{"formula": "rhombohedral HfMnO3", "sg": "R-3", "xc": "r2SCAN", "maximum atomic magnetic moment μ_max [μB]": 4.17, "magnetization [T]": 0.00, "energetic preference for ferromagnetism over the lowest-lying alternative ordering [meV per magnetic atom]": -18}
{"formula": "rhombohedral WOs4Mn3Ba8O24", "sg": "R-3m", "xc": "r²SCAN+U", "remark": "the magnetic order is undecided", "maximum atomic magnetic moment μ_max [μB]": 4.19, "magnetization [T]": 0.00, "energetic preference for ferromagnetism over the lowest-lying alternative ordering [meV per magnetic atom]": -21}
{"formula": "triclinic Fe7B2F26", "sg": "P-1", "xc": "r²SCAN+U", "maximum atomic magnetic moment μ_max [μB]": 4.09, "magnetization [T]": 0.10, "magnitude of the spin polarisation P at the Fermi energy [%]": 100, "energetic preference for ferromagnetism over the lowest-lying alternative ordering [meV per magnetic atom]": -111}
{"formula": "AgMoO3", "sg": "F-43m", "xc": "r2SCAN", "maximum atomic magnetic moment μ_max [μB]": 0.30, "magnetization [T]": 0.08, "magnitude of the spin polarisation P at the Fermi energy [%]": 100, "energetic preference for ferromagnetism over the lowest-lying alternative ordering [meV per magnetic atom]": 25.5}
{"formula": "tetragonal Zn2NiTi3", "sg": "P4mm", "xc": "r2SCAN", "remark": "the magnetic order is undecided", "maximum atomic magnetic moment μ_max [μB]": 0.32, "magnetization [T]": 0.00, "magnitude of the spin polarisation P at the Fermi energy [%]": 0.00, "energetic preference for ferromagnetism over the lowest-lying alternative ordering [meV per magnetic atom]": -1}
{"formula": "monoclinic Sn5Co3Si", "sg": "C2/m", "xc": "r2SCAN", "remark": "the magnetic order is undecided", "maximum atomic magnetic moment μ_max [μB]": 0.82, "magnetization [T]": 0.10, "magnitude of the spin polarisation P at the Fermi energy [%]": 3, "energetic preference for ferromagnetism over the lowest-lying alternative ordering [meV per magnetic atom]": 3}
{"formula": "cubic CrCo16Ge7O32", "sg": "P-43m", "xc": "HSE06", "remark": "the magnetic order is undecided", "maximum atomic magnetic moment μ_max [μB]": 2.63, "magnetization [T]": 0.93}
{"formula": "rhombohedral Zn2Ni2CoP2S2", "sg": "R-3m", "xc": "r²SCAN+rVV10", "remark": "the magnetic order is undecided", "maximum atomic magnetic moment μ_max [μB]": 1.05, "magnetization [T]": 0.12, "magnitude of the spin polarisation P at the Fermi energy [%]": 4, "energetic preference for ferromagnetism over the lowest-lying alternative ordering [meV per magnetic atom]": 0.0}
{"formula": "monoclinic V2Cu2CaO8", "sg": "P2_1/c", "xc": "r²SCAN+U", "maximum atomic magnetic moment μ_max [μB]": 0.65, "magnetization [T]": 0.00, "energetic preference for ferromagnetism over the lowest-lying alternative ordering [meV per magnetic atom]": -3}
{"formula": "tetragonal CuGd2O4", "sg": "I4/mmm", "xc": "r2SCAN", "maximum atomic magnetic moment μ_max [μB]": 6.85, "magnetization [T]": 0.00, "energetic preference for ferromagnetism over the lowest-lying alternative ordering [meV per magnetic atom]": -27}
{"formula": "trigonal Ni4Co4Fe", "sg": "P-3m1", "xc": "r2SCAN", "maximum atomic magnetic moment μ_max [μB]": 2.86, "magnetization [T]": 1.55, "magnitude of the spin polarisation P at the Fermi energy [%]": 71, "energetic preference for ferromagnetism over the lowest-lying alternative ordering [meV per magnetic atom]": 17}
{"formula": "monoclinic TiMnCu2O6", "sg": "P2/m", "xc": "r²SCAN+U", "maximum atomic magnetic moment μ_max [μB]": 2.65, "energetic preference for ferromagnetism over the lowest-lying alternative ordering [meV per magnetic atom]": -36}
{"formula": "orthorhombic Ga6Fe6Mn", "sg": "Immm", "xc": "r2SCAN", "maximum atomic magnetic moment μ_max [μB]": 3.86, "magnetization [T]": 1.11, "magnitude of the spin polarisation P at the Fermi energy [%]": 37, "energetic preference for ferromagnetism over the lowest-lying alternative ordering [meV per magnetic atom]": 53.9}
{"formula": "CuTi2SbO6", "sg": "P21/c", "xc": "r²SCAN+rVV10", "remark": "the magnetic order is undecided", "maximum atomic magnetic moment μ_max [μB]": 0.15, "magnetization [T]": 0.02, "magnitude of the spin polarisation P at the Fermi energy [%]": 71}
{"formula": "perovskite MnNdO3", "xc": "r²SCAN+U", "remark": "4f moments left out", "maximum atomic magnetic moment μ_max [μB]": 3.36, "magnetization [T]": 0.77, "energetic preference for ferromagnetism over the lowest-lying alternative ordering [meV per magnetic atom]": 6, "measured": "ordered moment 4.1 μB (orthorhombic perovskite, for Mn, 2 K, A-type antiferromagnetic Mn order, neutron powder diffraction)"}
{"formula": "orthorhombic Co5Fe", "sg": "Cmmm", "xc": "r2SCAN", "maximum atomic magnetic moment μ_max [μB]": 2.97, "magnetization [T]": 2.17, "magnitude of the spin polarisation P at the Fermi energy [%]": 66, "energetic preference for ferromagnetism over the lowest-lying alternative ordering [meV per magnetic atom]": 194}
{"formula": "orthorhombic V3Ca4O7", "sg": "Immm", "xc": "r²SCAN+U", "maximum atomic magnetic moment μ_max [μB]": 1.64, "magnetization [T]": 0.00, "energetic preference for ferromagnetism over the lowest-lying alternative ordering [meV per magnetic atom]": -201}
{"formula": "orthorhombic AlAgCrWVTa", "sg": "Amm2", "xc": "r2SCAN", "maximum atomic magnetic moment μ_max [μB]": 2.94, "magnetization [T]": 0.16, "magnitude of the spin polarisation P at the Fermi energy [%]": 1}
{"formula": "Sc7Ta2N7", "sg": "R3m", "xc": "r2SCAN", "remark": "the magnetic order is undecided", "maximum atomic magnetic moment μ_max [μB]": 0.13, "magnetization [T]": 0.03, "magnitude of the spin polarisation P at the Fermi energy [%]": 3}
{"formula": "trigonal TiNiYS5", "sg": "P3", "xc": "r²SCAN+rVV10", "maximum atomic magnetic moment μ_max [μB]": 0.55, "magnitude of the spin polarisation P at the Fermi energy [%]": 14}
{"formula": "FeSi2O6", "sg": "C2/c", "xc": "r²SCAN+U", "maximum atomic magnetic moment μ_max [μB]": 3.34, "magnetization [T]": 0.00, "energetic preference for ferromagnetism over the lowest-lying alternative ordering [meV per magnetic atom]": -95}
{"formula": "La4Ir6O19", "sg": "I23", "xc": "r2SCAN", "remark": "the magnetic order is undecided", "maximum atomic magnetic moment μ_max [μB]": 0.62, "magnetization [T]": 0.00, "magnitude of the spin polarisation P at the Fermi energy [%]": 0.00, "energetic preference for ferromagnetism over the lowest-lying alternative ordering [meV per magnetic atom]": -5}
{"formula": "orthorhombic AlFe2B2", "sg": "Cmmm", "xc": "r2SCAN", "maximum atomic magnetic moment μ_max [μB]": 1.56, "magnetization [T]": 0.77, "magnitude of the spin polarisation P at the Fermi energy [%]": 77, "energetic preference for ferromagnetism over the lowest-lying alternative ordering [meV per magnetic atom]": 15, "measured": "ordered moment 1.3 μB (for Fe, 8 K, neutron powder diffraction), saturation moment per atom 0.48 μB (2 K, saturation magnetisation)"}
{"formula": "triclinic K2CoCr4O14·2H2O", "sg": "P-1", "xc": "r²SCAN+rVV10", "remark": "the magnetic order is undecided", "maximum atomic magnetic moment μ_max [μB]": 2.53, "magnetization [T]": 0.10, "energetic preference for ferromagnetism over the lowest-lying alternative ordering [meV per magnetic atom]": 0.0}
{"formula": "CuV3Se6", "sg": "P-1", "xc": "r2SCAN", "maximum atomic magnetic moment μ_max [μB]": 1.59, "magnetization [T]": 0.23, "magnitude of the spin polarisation P at the Fermi energy [%]": 70}
{"formula": "low-temperature orthorhombic CuLa2O4", "xc": "r2SCAN", "maximum atomic magnetic moment μ_max [μB]": 0.50, "magnetization [T]": 0.00, "energetic preference for ferromagnetism over the lowest-lying alternative ordering [meV per magnetic atom]": -99, "measured": "ordered moment 0.5 μB (for Cu, neutron diffraction)"}
{"formula": "monoclinic V2Nb3Te4", "sg": "C2/m", "xc": "r2SCAN", "maximum atomic magnetic moment μ_max [μB]": 1.86, "magnetization [T]": 0.00, "energetic preference for ferromagnetism over the lowest-lying alternative ordering [meV per magnetic atom]": -13}
{"formula": "orthorhombic MnBiCa2Te4", "sg": "Imma", "xc": "r2SCAN", "remark": "the magnetic order is undecided", "maximum atomic magnetic moment μ_max [μB]": 4.60, "magnetization [T]": 0.00, "magnitude of the spin polarisation P at the Fermi energy [%]": 0.00, "energetic preference for ferromagnetism over the lowest-lying alternative ordering [meV per magnetic atom]": -3}
{"formula": "tetragonal CoReV2", "sg": "P4/mmm", "xc": "r2SCAN", "maximum atomic magnetic moment μ_max [μB]": 1.57, "magnetization [T]": 0.00, "magnitude of the spin polarisation P at the Fermi energy [%]": 0.00, "energetic preference for ferromagnetism over the lowest-lying alternative ordering [meV per magnetic atom]": -4}
{"formula": "orthorhombic GaPt5Mn2", "sg": "Cmmm", "xc": "r2SCAN", "maximum atomic magnetic moment μ_max [μB]": 4.11, "magnetization [T]": 0.91, "magnitude of the spin polarisation P at the Fermi energy [%]": 34, "energetic preference for ferromagnetism over the lowest-lying alternative ordering [meV per magnetic atom]": 8}
{"formula": "rhombohedral MoNbO2", "sg": "R-3m", "xc": "r2SCAN", "maximum atomic magnetic moment μ_max [μB]": 0.66, "magnetization [T]": 0.00, "magnitude of the spin polarisation P at the Fermi energy [%]": 0.00, "energetic preference for ferromagnetism over the lowest-lying alternative ordering [meV per magnetic atom]": -22}
{"formula": "orthorhombic Cu24PbBa7O32", "sg": "Fmmm", "xc": "r²SCAN+U", "maximum atomic magnetic moment μ_max [μB]": 0.63, "magnetization [T]": 0.00}